crystal & symmetry & case & functional & remark & result & expt. \\
\hline
Ni2 Si3 & Immm, orthorhombic & lattice parameters set to Al$_3$Ni$_2$ values & PBEsol & - & lowest zone-center optical phonon frequency (negative if imaginary) 65.12 cm^-1 & - \\
Cs2 F12 Ni3 Rh1 & R$\bar{3}$m, rhombohedral & - & r2SCAN & - & mean Ni spin moment together with the spin it induces in its surroundings 1.66 μ_B & - \\
Fe1 Mn2 & I4/mmm, tetragonal & - & r2SCAN & - & max. atomic moment 3.31 μ_B; μ$_{0M}$ 0.00 T; magnitude of the spin polarisation of the Fermi-level density of states 0.00 % & - \\
baddeleyite-type hafnia & - & V$_{Hf}$-V$_{O}$ complex & PBE0 & the host may rearrange around v_Hf–v_O(+1); the host may rearrange around v_Hf(-1) & pairing energy (V$_{Hf}^{-1}$ + V$_{O}^{+2}$ ⇌ (V$_{Hf}$-V$_{O}$)$^{+1}$, positive means attraction) 1.95 eV & - \\
Ba1 Pd1 Sr3 & Pm$\bar{3}$m, cubic & - & r2SCAN & - & net magnetic moment μ 0.07 Bohr magnetons per atom & - \\
AuCu3-type UPb$_3$ & Pm$\bar{3}$m, cubic & - & PBEsol & not the ground state & elastic stiffness constant C$_{12}$ 63.00 GPa; elastic stiffness constant C$_{44}$ 31.17 GPa; largest local magnetic moment (spin contribution) 2.336 μ_B; Hill-averaged Poisson ratio 0.411 & ordered moment = 1.7 μB (polycrystal, for U, 4.2 K, powder neutron diffraction) \\
Ca5Ga9 & Cmcm & - & r2SCAN & - & nearest-neighbour Ga–Ga distance 2.61 Å; d$_{NN}$(Ca–Ga) 3.05 Å & - \\
Fe2Co2Cu5Au3 & Cm & -1.5% biaxial strain in the (001) plane & optB88-vdW & - & net magnetic moment μ 0.73 Bohr magnetons per atom & - \\
Ca2Al5 & C2/m & - & r2SCAN & - & single-crystal elastic constant C46 -6.2 GPa & - \\
SrFeNpO5 & C2/c & - & r2SCAN+U & - & mean Sr Bader volume 17.8 Å^3; mean Fe Bader volume 12.4 Å^3; mean Np Bader volume 14.0 Å^3; mean O Bader volume 15.5 Å^3 & - \\
Au1 K1 Te3 Zr1 & P2$_1$/m, monoclinic & - & r2SCAN+rVV10 & - & mean K Bader volume 21.4 Å^3; mean Au Bader volume 24.2 Å^3; mean Zr Bader volume 14.8 Å^3; mean Te Bader volume 40.1 Å^3 & - \\
Au1 S2 Se3 Y6 & C2/m, monoclinic & - & r2SCAN & - & number of electrons in occupied 4d states per Y atom 2.2; number of electrons in occupied 5d states per Au atom 9.4; DOS-weighted average of E − E$_F$ over occupied Au 5d states -5.47 eV; number of electrons in occupied 4p states per Se atom 4.6; DOS-weighted average of E − E$_F$ over occupied Se 4p states -4.88 eV; number of electrons in occupied 3p states per S atom 4.7 & - \\
o-Mo$_9$Se$_{11}$ & - & - & HSE06 & - & calculated band-gap energy 0.00 eV & - \\
Mg1 O10 P2 V2 & P2$_1$/c, monoclinic & - & r2SCAN+U & - & single-crystal elastic constant C46 4.9 GPa & - \\
ScMg2Au2Zn2 & R-3m & - & r2SCAN & - & energy width ΔE of the hyperbolic window 0.00 eV; mean interband ε″ (800–2500 nm) 34 & - \\
Al1 Pt1 Sr1 & Pnma, orthorhombic & - & r2SCAN & - & formation energy from the elements -0.89 eV/atom & - \\
Ag3 O8 P2 Rh1 & C2/m, monoclinic & mobile electrons & r2SCAN + SOC & - & thermoelectric power (TEP) at 900 K with doping of 1e+18 per cubic centimetre -734 uV/K; thermoelectric power (TEP) at 900 K with doping of 1e+19 per cubic centimetre -537 uV/K; thermoelectric power (TEP) at 900 K with doping of 1e+20 per cubic centimetre -345 uV/K; thermoelectric power (TEP) at 900 K with doping of 1e+21 per cubic centimetre -173 uV/K & - \\
Ca1 Cl6 Na1 Np1 & P$\bar{3}$1c, trigonal & - & r2SCAN+U & - & net magnetic moment μ 0.44 Bohr magnetons per atom & - \\
Ba1 Cu1 Sc1 Te3 & Cmcm, orthorhombic & - & r2SCAN+rVV10 & - & number of electrons in occupied 5p states per Ba atom 6.0; normalized first moment of the occupied Ba 5p projected density of states about the VBM -13.89 eV; number of electrons in occupied 3d states per Cu atom 9.8; normalized first moment of the occupied Cu 3d projected density of states about the VBM -2.52 eV; number of electrons in occupied 3d states per Sc atom 1.7; normalized first moment of the occupied Sc 3d projected density of states about the VBM -2.69 eV & - \\
spinel cadmium chromite & - & - & r2SCAN+U & - & μ$_{0M}$ 0.87 T & - \\
Ba3 Mg1 O8 Si2 & P$\bar{3}$, trigonal & - & r2SCAN & - & electron polaron coupling constant α 5.21; electron polaron stabilization energy 234 meV; electron polaron mass 5.5 m₀; mean longitudinal optical phonon energy 41 meV & - \\
Nd5Sb3 & P63/mcm & - & r2SCAN+rVV10 & - & mean interband ε″ (800–2500 nm) 15 & - \\
CsLuPo2 & R-3m & - & r2SCAN+rVV10 & - & average partial charge on cesium by Bader partitioning 0.73 e; average partial charge on lutetium by Bader partitioning 1.76 e; average partial charge on polonium by Bader partitioning -1.25 e & - \\
ScTaO4 & Pnc2 & - & HSE06+BSE & - & exciton binding energy (lowest direct state) 0.490 eV; BSE refractive index at 589 nm 2.295 & - \\